potassium palladium fluoride (K$_{3}$PdF$_{5}$) [No. 62] by r²SCAN+rVV10 -> V/N 17.8 Å^3/atom
Ga3PBiSb [Cm] by DFT (PBEsol) -> calculated electronic band gap 0.00 eV
Al$_{2}$NP [No. 115] by r2SCAN meta-GGA -> formation energy from the elements -0.95 eV/atom
rhombohedral perovskite LaAlO$_{3}$ by MACE-MPA-0 (machine-learned potential) -> V/N 11.2 Å^3/atom; vs observed: volume 11.05 Å³/atom (diffraction)